Computed values

tetragonal LaVBN in P4/nmm by DFT-PBEsol → lowest optical phonon at the zone centre (negative if imaginary) 98.81 cm⁻¹
orthorhombic cadmium(II) sulfide in Cmc2$_1$ by PET-OMAD-S (machine-learned potential) → shear modulus (Hill average) 16.59 GPa, Young's modulus (Hill average) 45.57 GPa, highest zone-centre vibration of the computed cell 293.9 cm⁻¹, Poisson's ratio (Hill average) 0.374, longitudinal speed of sound in a polycrystal 4.120 km/s, transverse speed of sound in a polycrystal 1.850 km/s; vs measured: CdS (P63mc): shear modulus 15 GPa, Young's modulus 41 GPa (polycrystal, 298 K), longitudinal speed of sound 4.47 km/s; CdS (hexagonal, P63mc): Poisson's ratio 0.38 (293 K, polycrystal average from single-crystal data); CdS (hexagonal, class 6mm, P63mc): transverse speed of sound 1800 m/s (piezoelectrically stiffened shear mode v4D)
HfPt3S3Se5 in Pm, sheet, 2 layers by r2SCAN+D3(BJ) → cleavage energy 0.40 J/m²
monoclinic lithium metastannate in C2/c by evGW0 → calculated band gap 5.66 eV
MgZnS2 in P-4m2 by DFT (LDA) → volume 20.1 Å³ per atom
monoclinic Na$_2$AgF$_4$ in P2$_1$/c by DFT-r2SCAN → density 4.08 g/cm³, energy above competing phases 13 meV/atom, cohesive energy 3.48 eV/atom
B2 MgAg by LAK → density of states within about 0.2 eV of the Fermi level 0.273 states/eV per atom, mean Fermi velocity 13.79 10⁵ m/s
trigonal InGaAlP$_3$ in P3m1 by DFT-PBEsol → transverse speed of sound in a polycrystal 3.303 km/s, elastic Debye temperature 391.1 K
2H-SiC in P63mc, at 2 GPa by DFT-PBEsol → bulk modulus 231 GPa; vs measured: SiC (zinc-blende (B3, 3C), F-43m) at ambient pressure: bulk modulus 228 GPa (powder, 300 K, in situ synchrotron XRD)
rhombohedral rubidium hexafluoroniobate(V) in R-3 by DFT-r2SCAN → electronic permittivity by r2SCAN 2.19
Ba5Pb11F32 in Pm by PBE0 → formation energy -2.91 eV per atom
monoclinic thulia by DFT-PBEsol → density 10.06 g/cm³; vs measured: Tm2O3 (Ia-3): density 8.9 g/cm³
Cs2AgGeCl5 in C2/m by DFT-r2SCAN → magnetic moment 0.00 μB per atom
tetragonal LaB$_2$C$_2$ in P4/mbm by DFT (LDA) → formation energy -0.47 eV per atom
Cu3AgBr4 in Pm-3m by GFN1-xTB (tight binding) → volume 21.4 Å³ per atom
rhombohedral ordered AlP$_{0.5}$As$_{0.5}$ in R-3m by GFN1-xTB (tight binding) → volume 16.8 Å³ per atom
orthorhombic Ca$_3$GeO in C222$_1$ by DFT-HSE06 → calculated least direct gap 1.01 eV, density 3.26 g/cm³, energy above competing phases 21 meV/atom; vs measured: Ca3GeO (Imma): band gap 0.8 eV (powder, diffuse reflectance)
rhombohedral Sb$_2$Se$_2$Te in R3m, ultrathin sheet, number of layers: 2 by optB88-vdW (remark: doubtful) → surface ionization energy 5.62 eV
monoclinic Ni$_4$Ga$_5$ in C2/m by DFT-r2SCAN → magnetic moment 0.00 μB per atom
hexagonal Ir$_9$In$_5$B$_4$ in P-62m by DFT-PBE → volume 15.9 Å³ per atom
trigonal Sn$_2$SeBr$_2$ in P-3m1 by r2SCAN+rVV10 → density 5.10 g/cm³, cohesive energy 3.15 eV/atom
Cs3Pt2Ge2H in Cmcm by a learned potential, on a structure that the potential relaxed and DFT didn't → volume by a learned potential, on a structure that it relaxed and DFT didn't 33.40 Å³ per atom, formation energy by a learned potential, on a structure that it relaxed and DFT didn't -0.260 eV per atom, energy above rivals by a learned potential, on a structure that it relaxed and DFT didn't 64 meV per atom
NbMoCo in Fmmm by DFT-PBEsol → logarithmic mean energy of the phonons that couple 18.4 meV, London penetration depth without defects 68 nm, coherence length without defects 44 nm, spread of the superconducting gap over the Fermi surface 40 %, product of λ and the phonons' mean square energy 299 meV², depairing current density without defects 49 MA/cm²
RbScSnO4 in Pmn21 by r2SCAN+rVV10 → shear modulus 37.4 GPa, Young's modulus 96.4 GPa